Simulation summary

Co3Pt in #44 / r2SCAN meta-GGA / net spin moment: 1.51 Bohr magnetons per atom
ThCo in #63 / PBEsol+SOC / temperature coefficient of resistance (TCR) at 300 K: 0.35 % per K / ρ(77 K): 3.6 micro-ohm cm / 8 nm wire resistivity at 300 K along the best of three axes: 24 micro-ohm cm / electronic mean free path λ at T = 300 K weighted by contribution to the current: 6.5 nm / transport relaxation time τtr (Drude model, 300 K): 11 fs / electronic thermal conductivity from the Wiedemann–Franz law at 300 K: 40 W/mK
La3Ag5 in #43 / r2SCAN meta-GGA / La 5d partial density of states at the Fermi level per eV per La atom: 1.29 / La 4f partial density of states at the Fermi level per eV per La atom: 0.12 / Ag 4d partial density of states at the Fermi level per eV per Ag atom: 0.048
RbNa2AcCl6 in R3 / r2SCAN+rVV10 shifted to the HSE06 gap / static index of refraction (electronic only): 1.64 / ε_inf: 2.69 / refractive index at 589 nm: 1.66 / long-wavelength Δn: 0.009 / birefringence (λ = 589 nm): 0.009 / Abbe number: 46
SrCaZnSbAs in Cmc21 / r2SCAN+rVV10 and r2SCAN (remark: signs depend on the cell's orientation) / piezoelectric stress constant (e15): 0.06 C/m² / piezoelectric stress constant (e24): 0.43 C/m² / piezoelectric stress constant (e31): 0.10 C/m² / piezoelectric stress constant (e32): 0.78 C/m² / piezoelectric stress constant (e33): -0.65 C/m²
Rb2PdAsP in #11, -1.2% equibiaxial strain in (001) / r2SCAN meta-GGA (remark: doubtful) / direction-averaged optical dielectric constant: 6.668 / zero-frequency electronic refractive index (directional average): 2.582
Zn2MoO4(TeO3) in P21, on the r2SCAN structure / an optimally tuned hybrid with spin-orbit coupling / calculated energy gap: 5.61 eV
spinel ZnCr2Se4, for T = 300 K / r2SCAN meta-GGA / median mean free path (MFP) of heat-conducting phonons: 130 nm / median group velocity of heat-carrying phonons: 2.5 km s⁻¹ / κ-weighted median phonon relaxation time: 39 ps
LaPd3Al2 in #63 / r2SCAN meta-GGA / real part of the relative permittivity at 633 nm: -7.8 / imaginary part of the dielectric function at 633 nm: 16
D019 Fe3Sn in #194 / SevenNet-0 (machine-learned potential) / volume: 13.9 Å3/atom; vs lab value: volume 13.98 Å³/atom (diffraction)
PrBi in #225, holes / HSE06 hybrid DFT / thermoelectric power at 900 K and a carrier density of 1e+18 cm⁻³: -10 μV K⁻¹ / thermoelectric power at 900 K and a carrier density of 1e+19 cm⁻³: -10 μV K⁻¹ / thermoelectric power at 900 K and a carrier density of 1e+20 cm⁻³: -7 μV K⁻¹ / thermoelectric power at 900 K and a carrier density of 1e+21 cm⁻³: 22 μV K⁻¹
Ba3BiSb in #14 / r2SCAN+rVV10 / energy spacing of the two uppermost valence bands: 0.00 eV